Simulation summary

According to LAK, B12Ga3IK3S12Sm (space group P6322) (remark: 4f levels left out) has a computed minimum direct band gap of 2.88 eV. Experiment gives it an optical gap of 2.35 eV (diffuse reflectance).
At the DFT-HSE06 level, Br2ClRb3 (space group P-3m1) shows a computed minimum direct band gap of 5.63 eV, a computed band gap with SOC of 5.47 eV and a computed min. direct gap (incl. SOC) of 5.47 eV.
According to DFT-HSE06, FeAs4 (space group C2/m) has a computed minimum direct band gap of 0.84 eV, a computed band gap with SOC of 0.65 eV and a computed min. direct gap (incl. SOC) of 0.81 eV.
At the mBJ level, orthorhombic Cl2Pb (r2SCAN+rVV10 optimized structure) shows a computed minimum direct band gap of 5.08 eV. Experiment gives it a band gap of 4.88 eV (orthorhombic, 298 K).
At the DFT-HSE06 level, Cs3MoF8 (space group I-42m) shows a computed minimum direct band gap of 3.81 eV.
At the DFT-HSE06 level, lithium cadmium tin sulfide (Li2CdSnS4) (space group Pmn21) shows a computed minimum direct band gap of 3.06 eV. Experimentally, it has a band gap of 3.26 eV (powder, diffuse reflectance).
At the DFT-HSE06 level, francium zinc fluoride (FrZnF3) (space group Pm-3m) shows a computed minimum direct band gap of 5.70 eV, a computed band gap with SOC of 4.72 eV and a computed min. direct gap (incl. SOC) of 4.84 eV.
At the HSE06 with spin-orbit coupling level, HgIn2S4 (space group Fd-3m) (on the r2SCAN structure) shows a computed minimum direct band gap of 1.65 eV. In the lab, it shows a smallest direct gap of 1.75 eV (optical reflection).
At the DFT-HSE06 level, H2O12Si4Zn3 (space group P-1) shows a computed minimum direct band gap of 5.83 eV and a computed band gap with SOC of 5.82 eV.
At the r2SCANh level, NaCl-type TeYb shows a computed minimum direct band gap of 0.76 eV.
According to r2SCAN+rVV10, C4H2Cl2N2 (space group P21/c) has a computed minimum direct band gap of 3.93 eV.
At the DFT-HSE06 level, In4Li2S2Se4Zn (space group P-3m1) shows a computed minimum direct band gap of 1.62 eV and a computed band gap with SOC of 1.59 eV.
According to DFT-HSE06, SrEu2V2O8 (space group R-3m) has a computed minimum direct band gap of 1.73 eV.
According to DFT-HSE06, cadmium tin oxide (CdSnO3) (space group Pnma) has a computed minimum direct band gap of 2.61 eV, a computed band gap with SOC of 2.61 eV, a crystallographic density Dx of 7.68 g cm⁻³ and an energy above the convex hull of competing phases of 28 meV per atom. In experiments on CdSnO3 (Pnma), the band gap is 3.0 eV (powder) and the density is 7.615 g/cm³ (perovskite type, X-ray cell volume).
At the DFT-HSE06 level, Cl10K4OW2 (space group I4/mmm) shows a computed minimum direct band gap of 1.81 eV.
According to DFT-HSE06, lithium phosphide (Li3P11) (space group Cm) has a computed minimum direct band gap of 2.19 eV and a computed band gap with SOC of 1.80 eV.